First-principles data

TaNiSi in F-43m, No. 216, at 15 GPa
functional: PBEsol+DMFT
electronic specific heat coefficient Cel/T: 5.022 mJ/(mol K²)

WPd6Zn in P4/mmm, No. 123
functional: PBEsol+DMFT
electronic specific heat coefficient Cel/T: 6.416 mJ/(mol K²)

MoNb2S6 in R-3, No. 148
functional: PBEsol+DMFT
electronic specific heat coefficient Cel/T: 15.543 mJ/(mol K²)

VWCN in P3m1, No. 156, -0.8% uniaxial strain along [11-20]
functional: PBEsol+DMFT
electronic specific heat coefficient Cel/T: 1.772 mJ/(mol K²)

TiPt4Al in Cmmm, No. 65
functional: PBEsol+DMFT
electronic specific heat coefficient Cel/T: 6.360 mJ/(mol K²)

HfMoGe2 in Imm2, No. 44
functional: PBEsol+DMFT
electronic specific heat coefficient Cel/T: 9.732 mJ/(mol K²)

FeMn4 in I4/m, No. 87
functional: PBEsol+DMFT
electronic specific heat coefficient Cel/T: 36.940 mJ/(mol K²)

ScHf2Fe9 in R-3m, No. 166, -3% uniaxial strain along [0001]
functional: PBEsol+DMFT
electronic specific heat coefficient Cel/T: 156.4 mJ/(mol K²)

MoP2 in Cmc21
functional: PBEsol+DMFT
electronic specific heat coefficient Cel/T: 1.425 mJ/(mol K²)

Zr2FeCo in P4/mmm, No. 123
functional: PBEsol+DMFT
electronic specific heat coefficient Cel/T: 16.772 mJ/(mol K²)

MgTaCo4Ga2 in P4/mmm, No. 123
functional: PBEsol+DMFT
electronic specific heat coefficient Cel/T: 34.552 mJ/(mol K²)

Sc4RhCo2Hg in R-3m, No. 166, +2.4% biaxial strain in the (0001) plane
functional: PBEsol+DMFT
electronic specific heat coefficient Cel/T: 17.184 mJ/(mol K²)

TiCoIrAl in Pmmm, No. 47, on the lattice of TiCoNiAl
functional: PBEsol+DMFT
electronic specific heat coefficient Cel/T: 10.636 mJ/(mol K²)

Mg2RuIn3 in R-3m, No. 166
functional: PBEsol+DMFT
electronic specific heat coefficient Cel/T: 5.646 mJ/(mol K²)

VCo in Pm-3m, No. 221
functional: PBEsol+DMFT
electronic specific heat coefficient Cel/T: 28.98 mJ/(mol K²)

delafossite PdCoO2, -2% uniaxial strain along [0001]
functional: PBEsol+DMFT
electronic specific heat coefficient Cel/T: 1.356 mJ/(mol K²)
lab value: unstrained PdCoO2 (R-3m): Sommerfeld coefficient = 1.28 mJ/(mol K²)